1. NaSbN2 in R-3m: PBEsol elastic stiffness coefficient c33 164.2 GPa, elastic stiffness coefficient c44 42.54 GPa, isotropic Poisson ratio (VRH) 0.220, longitudinal acoustic velocity (polycrystalline average) 6.072 km s⁻¹, speed of sound (shear waves, polycrystal) 3.639 km s⁻¹, θ_D^el 515.4 K
2. cubic KTaO3: revPBE elastic stiffness coefficient c33 391 GPa, elastic stiffness coefficient c44 97.7 GPa, elastic stiffness coefficient c66 97.7 GPa [experiment: C44 99 GPa (cubic perovskite, single crystal, Brillouin scattering)]